Computed values

IrPd₇Pt₄ in P-3m1; r2SCAN; 5d orbital population per Ir atom (occupied states): 7.8; occupied Ir 5d band center relative to the Fermi level: -3.43 eV; 4d orbital population per Pd atom (occupied states): 9.2; occupied Pd 4d band center relative to the Fermi level: -2.73 eV; 5d orbital population per Pt atom (occupied states): 8.9; occupied Pt 5d band center relative to the Fermi level: -3.27 eV
K14In4O13 in P21/c; HSE06; calculated energy band gap: 3.35 eV
MnCo3 in P-6m2, on the lattice of WCo3; HSE06; density of states within about 0.2 eV of the Fermi energy: 0.176 states/eV per atom; spin polarization P close to the Fermi level: 28.47 %; largest atomic spin magnetic moment: 3.912 μB [experimental value: unstrained Co0.75Mn0.25 (alloy, Fm-3m): ordered moment = 0.6 μB (for Co, average moment)]
Li2SrTe2 in P-3m1; HSE06; calculated minimum vertical band gap: 3.754 eV
C₇H₄Ag₂O₆S in P-1; r2SCAN+rVV10; dE_g/dP: 24.8 meV/GPa; calculated change in band gap per unit volumetric strain: -0.72 eV; calculated V(∂E_g^dir/∂V): -0.82 eV; bulk modulus (K): 28.9 GPa
NbAu₃ in Pmmn; r2SCAN; B_0: 182 GPa
Sr₂Cu₃AgAs₄ in P-4m2; r2SCAN; ρ × λ (worst axis): 53.8 ×10⁻¹⁶ Ω m²
HoRu₂Ge₂ in I4/mmm; r2SCAN; ruthenium electric field gradient (V_zz): 4.54 ×10²¹ V/m²; η of the EFG at Ru: 0.00; magnitude of C_Q(Ru): 50.5 MHz; highest pure quadrupole resonance frequency of ruthenium: 15.2 MHz; germanium electric field gradient (V_zz): 6.54 ×10²¹ V/m²; η of the EFG at Ge: 0.00
Zn₂SbV₃O₈ in R-3m; PET-OMat-S (machine-learned potential) (remark: not the ground state); G_H: 57.40 GPa; Hill Young's modulus E_H: 151.4 GPa; elastic stiffness constant C11: 210.1 GPa; elastic stiffness constant C12: 106.7 GPa; elastic stiffness constant C13: 95.00 GPa; elastic stiffness constant C33: 241.7 GPa
kermesite (antimony oxysulfide), N dopant on a S site (NS), 2i site at (0.49, 0.31, 0.2), under the growth conditions most favorable for the defect; r2SCAN+rVV10 with HSE06 band edges (remark: further charges may be stable); defect formation energy at mid-gap: 2.30 eV
BaTe2 in I4/mcm, Ba vacancy; r2SCAN+rVV10 with HSE06 band edges (remark: further charges may be stable); (0/1-) thermodynamic transition level above the valence band edge: 0.04 eV; (0/1-) thermodynamic transition level below the conduction band edge: 1.08 eV; (1-/2-) thermodynamic transition level above the valence band edge: 0.18 eV; (1-/2-) thermodynamic transition level below the conduction band edge: 0.94 eV
NbCo7P24 in R-3; r2SCAN; volume per atom: 14.9 Å³ per atom
CoAl₆Si₂ in P-62m; r2SCAN; B_0: 104 GPa
amorphous InGaZnO4, Te on In's site; HSE06 (remark: this method missed its lab check; a learned potential made the glass; often inside a band); σ of the vertical level E − E_V over sites, q = +2 → +3: 0.47 eV; σ of the vertical level E − E_V over sites, q = +1 → +2: 0.20 eV
Co₄ZnGe₆ in I-42m; r2SCAN; magnitude of C_Q(Zn): 14.0 MHz; highest pure quadrupole resonance frequency of zinc: 4.20 MHz
Ir(111)–YVO₄(110) interface; r2SCAN+rVV10 (remark: this method failed a lab check: a work of adhesion's change between two substrates); work of separation (WoS): 1.02 J m⁻²; adhesion work (no more than twice the surface energy of the metal): 1.02 J m⁻²; wetting angle: 130 deg